DFT results

With HISS+SOC, we obtain for tetragonal ScTa2Sn4 (I4/mmm, #139) a calculated bandgap energy of 0.0 eV.

With DFT (r2SCAN), we obtain for tetragonal Sc4FeRu (P4/mmm, #123) a net magnetic moment μ of 0.0 μB per atom.

Calculations on glassy lanthanum hafnium oxynitride (La0.62Hf0.38O0.935N0.503) with r2SCAN+rVV10 (remark: a learned potential made the glass) yield a harmonic lattice specific heat CV at 500 K of 0.319 J g⁻¹ K⁻¹ and a harmonic lattice specific heat CV at 600 K of 0.327 J g⁻¹ K⁻¹.

Calculations on CB electrons in monoclinic potassium tetrafluoroaluminate (P21/m, #11) with r2SCAN with spin–orbit coupling yield a maximum PF/τ at 300 K of 3.2 ×10¹⁰ W/(m K² s), a maximum PF/τ at 600 K of 8.8 ×10¹⁰ W/(m K² s) and a maximum PF/τ at 900 K of 16 ×10¹⁰ W/(m K² s).

With r2SCAN with HSE06 band edges, we obtain for a calcium interstitial (Ca_i) in K2NiF4-type calcium orthogermanate (I4/mmm, #139) (remark: further charges may be stable) a (2+/0) transition level above the valence band of 4.95 eV.

Calculations on rhombohedral octalithium plumbate (R-3, #148) (T = 300 K) with DFT (r2SCAN) yield a median phonon MFP for thermal transport of 37 nm, a median group velocity of heat-carrying phonons of 3.6 km/s and a median relaxation time of heat-carrying phonons of 7.9 ps.

With hybrid DFT (HSE06), we obtain for substitutional tin on the zirconium site (SnZr) in glassy O-Zr (33.3 at.% Zr, balance O) (remark: this method failed its lab check; a learned potential made the glass; the carrier often lies away from the defect) a σ of ε(+1/0) − E_VBM over sites of 0.17 eV.

Calculations on p-type carriers in orthorhombic AlVMoO7 (Pnma, #62) with r2SCAN with spin–orbit coupling yield a Seebeck coefficient at 600 K and a carrier concentration of 1e+18 cm⁻³ of 766 uV/K, a Seebeck coefficient at 600 K and a carrier concentration of 1e+19 cm⁻³ of 568 uV/K, a Seebeck coefficient at 600 K and a carrier concentration of 1e+20 cm⁻³ of 370 uV/K and a Seebeck coefficient at 600 K and a carrier concentration of 1e+21 cm⁻³ of 178 uV/K.

With r2SCAN with spin–orbit coupling, we obtain for p-type carriers in hexagonal lithium nitride (P6/mmm, #191) a Seebeck coefficient at 900 K and a carrier concentration of 1e+18 cm⁻³ of 783 uV/K, a Seebeck coefficient at 900 K and a carrier concentration of 1e+19 cm⁻³ of 587 uV/K, a Seebeck coefficient at 900 K and a carrier concentration of 1e+20 cm⁻³ of 390 uV/K and a Seebeck coefficient at 900 K and a carrier concentration of 1e+21 cm⁻³ of 203 uV/K.

With DFT (r2SCAN), we obtain for trigonal CaPaWO6 (P-31c, #163) an effective mass of conduction electrons within the a–b plane of 1.7 m_e and an electron effective mass along c of 13 m_e.

Calculations on rhombohedral Ag2ZrCl6 (R-3, #148) with DFT (PBEsol) (remark: without LO-TO splitting) yield a top zone-centre optical mode of 319 cm⁻¹.

Calculations on A15 Ti3Ir (Pm-3n) (+1.5% uniaxial strain along [110]) with DFT (PBEsol) yield an atomic volume of 15 Å^3/atom. Experimentally, unstrained Ti3Ir (Pm-3n) has a volume of 15.71 Å³/atom (diffraction).